Task: estimate the r²SCAN result for orthorhombic La$_{2}$NiHfS$_{5}$ [Cmc2$_{1}$, orthorhombic].
Answer: energy above hull 50 meV/atom, cohesive energy 5.72 eV/atom, states at Fermi level 0.06 per eV per atom, unenhanced Sommerfeld coefficient 1.35 mJ/(mol K²), density 6.04 g/cm³ and formation energy with spin-orbit coupling -1.978 eV/atom

Task: estimate the r²SCAN result for orthorhombic HfReSi$_{2}$ [Pbam, orthorhombic].
Answer: energy above hull 57 meV/atom, cohesive energy 6.43 eV/atom, states at Fermi level 0.48 per eV per atom, unenhanced Sommerfeld coefficient 4.52 mJ/(mol K²), density 11.35 g/cm³ and formation energy with spin-orbit coupling -0.612 eV/atom

Task: estimate the r²SCAN result for tetragonal PrPdIn$_{2}$ [I4mm, tetragonal].
Answer: energy above hull 7 meV/atom, states at Fermi level 0.44 per eV per atom, unenhanced Sommerfeld coefficient 4.16 mJ/(mol K²) and density 8.54 g/cm³

Task: estimate the r²SCAN result for tetragonal Ni$_{5}$Zn$_{2}$Sb [I4/mmm, tetragonal].
Answer: energy above hull 27 meV/atom, cohesive energy 3.76 eV/atom, states at Fermi level 0.52 per eV per atom, unenhanced Sommerfeld coefficient 9.84 mJ/(mol K²), density 9.38 g/cm³ and formation energy with spin-orbit coupling -0.162 eV/atom

Q: What does r²SCAN give for cubic RhPdCuGa [F$\bar{4}$3m, cubic]?
A: The energy above hull is 9 meV/atom, the cohesive energy is 4.55 eV/atom, the states at Fermi level is 0.19 per eV per atom, the unenhanced Sommerfeld coefficient is 1.80 mJ/(mol K²) and the density is 10.67 g/cm³.

Q: What does r²SCAN give for Al8Fe4Dy [I4/mmm, no. 139]?
A: The energy above hull is 0.0 meV/atom, the states at Fermi level is 0.47 per eV per atom, the unenhanced Sommerfeld coefficient is 14.6 mJ/(mol K²), the density is 5.27 g/cm³ and the net moment without 4f moments is 7.03 μB per formula unit.

Q: What does r²SCAN give for orthorhombic Ta$_{5}$Nb$_{6}$Rh [Cmmm, orthorhombic]?
A: The energy above hull is 45 meV/atom, the cohesive energy is 7.08 eV/atom, the states at Fermi level is 1.01 per eV per atom, the unenhanced Sommerfeld coefficient is 28.6 mJ/(mol K²), the density is 12.31 g/cm³ and the formation energy with spin-orbit coupling is -0.098 eV/atom.

Q: What does r²SCAN+rVV10 give for orthorhombic MnSn$_{3}$Se$_{4}$ [Cmmm, orthorhombic]?
A: The energy above hull is 79 meV/atom, the cohesive energy is 3.60 eV/atom, the states at Fermi level is 0.004 per eV per atom, the unenhanced Sommerfeld coefficient is 0.08 mJ/(mol K²), the density is 6.02 g/cm³ and the formation energy with spin-orbit coupling is -0.504 eV/atom.

Q: What does r²SCAN give for Ta3MoFe2 [P4/mmm]?
A: The energy above hull is 59 meV/atom, the cohesive energy is 6.54 eV/atom, the states at Fermi level is 0.66 per eV per atom, the unenhanced Sommerfeld coefficient is 9.30 mJ/(mol K²), the density is 13.71 g/cm³ and the formation energy with spin-orbit coupling is -0.083 eV/atom.

Task: estimate the r²SCAN result for orthorhombic La$_{2}$AuZn [Pmma, orthorhombic].
Answer: energy above hull 24 meV/atom, cohesive energy 3.78 eV/atom, states at Fermi level 0.78 per eV per atom, unenhanced Sommerfeld coefficient 7.36 mJ/(mol K²), density 8.41 g/cm³ and formation energy with spin-orbit coupling -0.600 eV/atom

Task: estimate the r²SCAN result for BaNiIn [C2/m].
Answer: energy above hull 70 meV/atom, cohesive energy 3.35 eV/atom, states at Fermi level 0.58 per eV per atom, unenhanced Sommerfeld coefficient 4.08 mJ/(mol K²) and density 6.14 g/cm³

Q: What does r²SCAN give for monoclinic YMg$_{5}$Pd$_{6}$ [P2/m, monoclinic]?
A: The energy above hull is 24 meV/atom, the cohesive energy is 3.83 eV/atom, the states at Fermi level is 0.41 per eV per atom, the unenhanced Sommerfeld coefficient is 11.5 mJ/(mol K²) and the density is 7.00 g/cm³.

Task: estimate the r²SCAN result for Ti5V5Si6 [Amm2].
Answer: energy above hull 12 meV/atom, cohesive energy 5.43 eV/atom, states at Fermi level 0.59 per eV per atom, unenhanced Sommerfeld coefficient 22.2 mJ/(mol K²) and density 4.90 g/cm³

Q: What does r²SCAN give for NiAl6Si2 [P-62m]?
A: The energy above hull is 77 meV/atom, the cohesive energy is 4.06 eV/atom, the states at Fermi level is 0.33 per eV per atom, the unenhanced Sommerfeld coefficient is 6.93 mJ/(mol K²) and the density is 3.36 g/cm³.

Task: estimate the r²SCAN result for cubic IrTe$_{2}$ [Pa$\bar{3}$, cubic].
Answer: energy above hull 98 meV/atom, cohesive energy 4.14 eV/atom, states at Fermi level 0.78 per eV per atom, unenhanced Sommerfeld coefficient 5.52 mJ/(mol K²), density 10.81 g/cm³ and formation energy with spin-orbit coupling -0.222 eV/atom
As measured, IrTe2 (C2/m) has a Sommerfeld coefficient of 1.8 mJ/(mol K²) (at low temperatures, from the heat capacity, on a polycrystal). As measured, IrTe2 (P-3m1) has a density of 10.3 g/cm³ (X-ray density).

Q: What does r²SCAN+rVV10 give for monoclinic Ba$_{6}$RhS$_{2}$Cl$_{3}$ [C2/m, monoclinic]?
A: The energy above hull is 32 meV/atom, the cohesive energy is 4.42 eV/atom, the states at Fermi level is 0.71 per eV per atom, the unenhanced Sommerfeld coefficient is 19.9 mJ/(mol K²) and the density is 4.66 g/cm³.

Q: What does r²SCAN give for tetragonal Mg$_{4}$GaSn$_{3}$ [P4/mmm, tetragonal]?
A: The energy above hull is 115 meV/atom, the cohesive energy is 2.52 eV/atom, the states at Fermi level is 0.36 per eV per atom, the unenhanced Sommerfeld coefficient is 6.80 mJ/(mol K²), the density is 4.87 g/cm³ and the formation energy with spin-orbit coupling is -0.084 eV/atom.

Task: estimate the r²SCAN+rVV10 result for monoclinic YSn$_{3}$Se$_{6}$ [P2$_{1}$/m, monoclinic].
Answer: energy above hull 70 meV/atom, cohesive energy 3.92 eV/atom, states at Fermi level 0.28 per eV per atom, unenhanced Sommerfeld coefficient 6.5 mJ/(mol K²), density 5.87 g/cm³ and formation energy with spin-orbit coupling -0.816 eV/atom

Task: estimate the r²SCAN result for rhombohedral SrAgIn$_{2}$ [R3m, rhombohedral].
Answer: energy above hull 93 meV/atom, cohesive energy 2.74 eV/atom, states at Fermi level 0.35 per eV per atom, unenhanced Sommerfeld coefficient 3.32 mJ/(mol K²) and density 6.14 g/cm³

Task: estimate the r²SCAN result for hexagonal Nd$_{2}$Tl [P6$_{3}$/mmc, hexagonal].
Answer: energy above hull 9 meV/atom, states at Fermi level 0.82 per eV per atom, unenhanced Sommerfeld coefficient 5.82 mJ/(mol K²), density 8.79 g/cm³, net moment without 4f moments 1.04 μB per formula unit and formation energy with spin-orbit coupling -0.423 eV/atom

Task: estimate the r²SCAN result for cubic Ag$_{2}$Ir$_{2}$O$_{7}$ [Fd$\bar{3}$m, cubic].
Answer: energy above hull 0.0 meV/atom, cohesive energy 4.22 eV/atom, states at Fermi level 0.79 per eV per atom, unenhanced Sommerfeld coefficient 20.4 mJ/(mol K²), density 9.25 g/cm³ and formation energy with spin-orbit coupling -0.623 eV/atom

Task: estimate the r²SCAN result for orthorhombic Co$_{3}$Cu$_{2}$Al$_{8}$ [Cmmm, orthorhombic].
Answer: energy above hull 72 meV/atom, cohesive energy 4.22 eV/atom, states at Fermi level 0.32 per eV per atom, unenhanced Sommerfeld coefficient 9.9 mJ/(mol K²) and density 4.71 g/cm³

Task: estimate the r²SCAN result for orthorhombic La$_{2}$PdPtSi$_{4}$ [Amm2, orthorhombic].
Answer: energy above hull 11 meV/atom, cohesive energy 5.54 eV/atom, states at Fermi level 0.35 per eV per atom, unenhanced Sommerfeld coefficient 6.72 mJ/(mol K²), density 7.29 g/cm³ and formation energy with spin-orbit coupling -0.995 eV/atom

Task: estimate the r²SCAN result for β-V$_{3}$S.
Answer: energy above hull 32 meV/atom, cohesive energy 4.87 eV/atom, states at Fermi level 0.63 per eV per atom, unenhanced Sommerfeld coefficient 5.92 mJ/(mol K²) and density 6.17 g/cm³

Task: estimate the r²SCAN result for Fe2CoAl [Immm].
Answer: energy above hull 51 meV/atom, cohesive energy 4.65 eV/atom, states at Fermi level 0.57 per eV per atom, unenhanced Sommerfeld coefficient 5.36 mJ/(mol K²) and density 6.92 g/cm³

Task: estimate the r²SCAN result for triclinic Zr$_{13}$Rh$_{2}$ [P$\bar{1}$, triclinic].
Answer: energy above hull 42 meV/atom, cohesive energy 5.85 eV/atom, states at Fermi level 1.06 per eV per atom, unenhanced Sommerfeld coefficient 37.6 mJ/(mol K²) and density 7.08 g/cm³

Task: estimate the r²SCAN+rVV10 result for Ca6PdBi2 [P-62m].
Answer: energy above hull 52 meV/atom, cohesive energy 3.28 eV/atom, states at Fermi level 0.45 per eV per atom, unenhanced Sommerfeld coefficient 9.54 mJ/(mol K²), density 4.59 g/cm³ and formation energy with spin-orbit coupling -0.733 eV/atom

Q: What does r²SCAN+U+rVV10 give for trigonal Cs$_{3}$TlCr$_{2}$Br$_{9}$ [P$\bar{3}$m1, trigonal]?
A: The energy above hull is 45 meV/atom, the states at Fermi level is 0.07 per eV per atom, the unenhanced Sommerfeld coefficient is 2.6 mJ/(mol K²), the density is 4.78 g/cm³ and the formation energy with spin-orbit coupling is -1.401 eV/atom.

Q: What does r²SCAN give for hexagonal Y$_{3}$Pd$_{2}$Au$_{3}$ [P$\bar{6}$2m, hexagonal]?
A: The energy above hull is 14 meV/atom, the cohesive energy is 4.77 eV/atom, the states at Fermi level is 0.62 per eV per atom, the unenhanced Sommerfeld coefficient is 11.68 mJ/(mol K²), the density is 10.46 g/cm³ and the formation energy with spin-orbit coupling is -0.926 eV/atom.

Task: estimate the r²SCAN result for orthorhombic MgRuSi [Fmmm, orthorhombic].
Answer: energy above hull 51 meV/atom, cohesive energy 4.69 eV/atom, states at Fermi level 0.09 per eV per atom, unenhanced Sommerfeld coefficient 0.63 mJ/(mol K²) and density 5.08 g/cm³

Q: What does r²SCAN give for orthorhombic Mg$_{6}$IrPt$_{5}$ [Cmmm, orthorhombic]?
A: The energy above hull is 14 meV/atom, the cohesive energy is 4.63 eV/atom, the states at Fermi level is 0.25 per eV per atom, the unenhanced Sommerfeld coefficient is 7.0 mJ/(mol K²), the density is 11.87 g/cm³ and the formation energy with spin-orbit coupling is -0.775 eV/atom.

Task: estimate the r²SCAN result for Nb2Zn2Al [Cmmm].
Answer: energy above hull 105 meV/atom, cohesive energy 4.10 eV/atom, states at Fermi level 0.48 per eV per atom, unenhanced Sommerfeld coefficient 5.70 mJ/(mol K²) and density 7.21 g/cm³